First-principles data

Ga2STe2 (Imm2); r2SCAN meta-GGA; calculated band gap: 1.85 eV
triclinic VLiOF4 (P-1); r2SCAN meta-GGA; calculated band gap: 2.31 eV
hexagonal Ga3Pd2Y3Ge (P-62m); HSE06 hybrid DFT; calculated band gap: 0.00 eV
Lu2Ti2O7 (P21); HSE06 hybrid DFT; calculated band gap: 4.72 eV
hexagonal ordered ScP0.5As0.5 (P63/mmc); HSE06 hybrid DFT; calculated band gap: 0.00 eV
trigonal Ga3InP3Sb (P3m1); HISS; calculated band gap: 0.56 eV
BiSiSe3 (R-3); HSE06 hybrid DFT; calculated band gap: 1.30 eV
trigonal NiIrPt (P3m1); HSE06 hybrid DFT; calculated band gap: 0.00 eV
(001) cubic Al3V2 surface (P4132), 6.6 Å thick film; GGA-PBEsol; calculated band gap: 0.00 eV
orthorhombic RhPd2Ge (Fmmm); r2SCAN meta-GGA; calculated band gap: 0.00 eV
Ag2MnInSe4 (I-4); HSE06 hybrid DFT; calculated band gap: 0.00 eV
triclinic SnHfGa2O7 (P-1); HSE06 hybrid DFT; calculated band gap: 4.54 eV
monoclinic Bi4PbSi5O18 (Pm); r²SCANh; calculated band gap: 3.22 eV
tetragonal Au2Ni5Sb (I4/mmm), same cell size and shape as Ni5Mn2Sb; HSE06 hybrid DFT; calculated band gap: 0.00 eV
monoclinic ordered Bi2Te1.5Se1.5 (Cm); HSE06 hybrid DFT; calculated band gap: 0.51 eV
trigonal Sn2Ca (P-3m1), [11-20] axis strained uniaxially by +1.5%; LAK; calculated band gap: 0.00 eV
monoclinic ordered ZrS0.5Se1.5 (C2/m); HSE03; calculated band gap: 0.91 eV
2H-WS2 (P63/mmc); HSE06+D3(BJ); calculated band gap: 1.56 eV [lab value: band gap 1.38 eV]
tetragonal Al3Pt2Pd (P4/mmm); GGA-PBEsol; calculated band gap: 0.00 eV
monoclinic SnPb2SeS2 (C2/c); HSE06 hybrid DFT; calculated band gap: 0.40 eV
monoclinic Ge2SSeTe2 (P2); HSE06 hybrid DFT; calculated band gap: 1.10 eV
tetragonal Sn3Cu4Sr2Ge (P-4m2); HSE06 hybrid DFT; calculated band gap: 0.00 eV
monoclinic Ta2SnY2PbO12 (P2/c); DD-RSH-CAM with spin-orbit coupling; calculated band gap: 3.64 eV
tetragonal Ga2NAs (P-4m2), +4.5% [110]/[001] shear strain; SCAN0; calculated band gap: 1.37 eV
rhombohedral Tl3La4 (R-3); HISS; calculated band gap: 0.00 eV
(110) cubic RhAgCs2F6 surface (Fm-3m), 9.3 Å thick film; HSE12; calculated band gap: 3.62 eV
trigonal SnCo3Fe2 (P-3m1), same cell size and shape as Fe2Co3Ge; r2SCAN meta-GGA; calculated band gap: 0.00 eV
rhombohedral Co2Ba2FrF9 (R3m); r²SCAN+U; calculated band gap: 4.03 eV
tetragonal GaPt7Ge2 (I4/mmm); r2SCAN meta-GGA; calculated band gap: 0.00 eV
wurtzite HgS; rev-vdW-DF2; calculated band gap: 0.00 eV [lab value: HgS (P3121): band gap 2.1 eV (red form)]
elpasolite AlLiK2H6, at a pressure of 1.5 GPa; HSE06 hybrid DFT; calculated band gap: 3.65 eV
La4Ni3O10 (Cmce); revPBE+D3; calculated band gap: 0.00 eV